First-principles data

Calculations on Hf2Si on AlAs(001) with r2SCAN yield a specific interfacial energy of 0.53 J m⁻².
With r2SCAN, we obtain for Nb4Ta5Hf [P4/mmm] a shear modulus of 49.9 GPa, a modulus of elasticity in tension of 137 GPa, a Poisson coefficient of 0.37, a density ρ of 13.1 g cm⁻³, a B of 176 GPa and a universal elastic anisotropy index of 0.17.
Calculations on the (1 0 0) surface plane of Zn5Pd2 [P4/mbm] (t_film = 13.1 Å) with HSE06 yield a work function φ of 4.3 eV.
With LDA, we obtain for In2NiS4 [C2/m] a maximum site-projected spin moment of 0.893 μB.
With BEEF-vdW, we obtain for SnCoFe2 [F-43m] an elastic constant C12 of 129.8 GPa, an elastic constant C44 of 98.21 GPa, a maximum site-projected spin moment of 2.740 μB, a Poisson's ratio from the Hill-averaged bulk and shear moduli of 0.324, an aggregate compressional wave velocity VP of 5.064 km s⁻¹ and an aggregate shear-wave velocity VS of 2.587 km s⁻¹.
Calculations on Bi3Ga [Pm-3m] with r2SCAN+rVV10 yield a single-crystal elastic constant C11 of 57.2 GPa, a single-crystal elastic constant C12 of 51.4 GPa and a single-crystal elastic constant C44 of 19.4 GPa.
Calculations on AgTlS [P4/nmm] with PET-OMat-S (machine-learned potential) yield a formation enthalpy of -0.2 eV/atom. Experiment gives AgTlS (Pnma) a formation enthalpy of -72.91 kJ/mol (298 K, EMF).
With r2SCAN + SOC, we obtain for ordered Sb2Te1.5Se1.5 [Cm] (remark: The undoped crystal's own electrons and holes change the coefficient by 10 μV/K or more up to 10¹⁸ per cm³ at 300 K, up to 10¹⁹ at 600 K and up to 10²⁰ at 900 K, and the second set's often at heavier doping and lower temperature too. Those values hang on the gap, and on giving electrons and holes the same relaxation time. r2SCAN usually makes a gap too narrow. HSE06 gives these bands a gap of 0.06 eV) a number density of carriers of each sign without doping at room temperature of 6.1e+17 cm^-3, a number density of carriers of each sign without doping at 600 K of 3.6e+18 cm^-3 and a number density of carriers of each sign without doping at 900 K of 1.3e+19 cm^-3.
Calculations on Rb3K3MnBr8 [R-3m] with r2SCAN+U+rVV10 shifted to the HSE06 gap yield an ordinary index no at 589 nm (E ⊥ c) of 1.64 and a refractive index at 589 nm for light polarized along c of 1.65.
With r2SCAN, we obtain for Nb3C [Pmmn] a density ρ of 7.89 g cm⁻³, an energy above the lowest-energy combination of other phases of 81 meV/atom, a cohesive energy of 7.09 eV/atom and a density of states at the Fermi level of 0.46 per eV per atom.
With r2SCAN, we obtain for AlIr2YCa [Imm2] a R at λ = 450 nm of 42 %, a R at λ = 550 nm of 45 %, a R at λ = 633 nm of 51 % and a R at λ = 650 nm of 51 %.
Calculations on Sn3TiO8 [Immm] with r2SCAN yield an εs of 20.
Calculations on In2Na2As3 [C2/m] with r2SCAN+rVV10 yield an average Na Bader charge of 0.84 e, an average In Bader charge of 0.68 e and an average As Bader charge of -1.01 e.
With r2SCAN, we obtain for PtMgO3 [R3c] an average second-order on-site IFC of Mg atoms of 188 N/m, an average second-order on-site IFC of Pt atoms of 610 N/m and an average second-order on-site IFC of O atoms of 250 N/m.
Calculations on TiPdAgAl [F-43m] with r2SCAN yield a reflectance dip wavelength of 540 nm and a dip reflectivity R_dip of 40 %.
With r2SCAN+rVV10, we obtain for AgTe [C2/m] an ε″ (interband, 0.5 eV) of 11, an ε″ (interband, 0.75 eV) of 16, an ε″ (interband, 1 eV) of 14, an ε″ (interband, 1.25 eV) of 9.8, an ε″ (interband, 1.5 eV) of 8.6 and an ε″ (interband, 2 eV) of 7.9.